Computed values

## Co8N in Fm-3m, +4.5% shear strain between [001] and [110]
hybrid DFT (HSE06) results
computed band gap: 0.00 eV

## V4HfS8 in P6_3/mmc
DFT (r2SCAN) results
remark: without LO-TO splitting
top optical phonon: 446 cm-1

## MoYO3 in Pnma
r²SCAN+U results
magnetisation: 0.00 T
lead of parallel spins over the best other order: -59 meV per magnetic atom

## CsRb4H5 in R-3m
DFT-PBEsol results
energy of formation: -0.19 eV/atom

## Si2ON2 in Cmc21, neutral N vacancy, N-rich
DFT (r2SCAN) results
unrelaxed formation energy: 6.71 eV
change of net moment: 1 μB

## monoclinic bismuth manganite in C2/c
optB86b-vdW results
lattice constant a: 9.555 Å
lattice constant b: 5.526 Å
lattice constant c: 9.685 Å
cell angle β: 108.65 degrees
expt.: a = 9.552, b = 5.627, c = 9.878 Å (single crystal, 300 K, single-crystal X-ray diffraction, on the paper's own axes)

## monoclinic tantalum ditelluride in C2/m, Sn-for-Te substitution (site 1 of 3), 2.78% Sn
r²SCAN+SOC results
density of states within about 0.4 eV of the Fermi level: 0.397 states/eV per atom

## SnAg2Se3 in Cc, (112) face
r²SCAN+rVV10 results
remark: may be polar
surface energy: 0.50 J/m2

## ZnTi2N in P6_3/mmc, +2% biaxial strain in the (0001) plane
DFT-PBEsol results
density of states within about 0.2 eV of the Fermi level: 0.467 states/eV per atom
energy relative to the unstrained cell: 10.59 meV/atom
mean in-plane stress, positive in tension: 6.734 GPa

## In3O3N in R-3m, at 600 K
DFT (r2SCAN) results
median free path (heat carriers): 92 nm
median speed (heat carriers): 2.9 km/s
median lifetime (heat carriers): 28 ps

## ZnCuF6 in P-31c
DFT (r2SCAN) results
resistivity times mean free path along worst axis: 64.8 ×10⁻¹⁶ Ω m²
spin polarisation of current: 100 %

## Co5ScP3 in Pnma
DFT (r2SCAN) results
net moment: 0.00 μB/atom

## CaBi2O4 in Pnma
DFT (r2SCAN) results
volume: 15.1 Å³/atom

## ReCoO4 in Cmmm
r²SCAN+U results
energy above hull: 34 meV/atom
density: 7.93 g/cm³
formation energy with spin-orbit coupling: -1.628 eV/atom

## In4ZnP4S in R3m, at 300 K
r²SCAN+rVV10 results
lattice thermal conductivity within one 100 nm grain (a): 5.7 W/(m K)
lattice thermal conductivity within one 100 nm grain (b): 5.7 W/(m K)
lattice thermal conductivity within one 100 nm grain (c): 3.6 W/(m K)

## In2BaSe4 in I422, at 600 K
r²SCAN+rVV10 results
frequency below which heat is carried in 100 nm grains (50%): 40 cm-1
frequency below which heat is carried in 100 nm grains (90%): 90 cm-1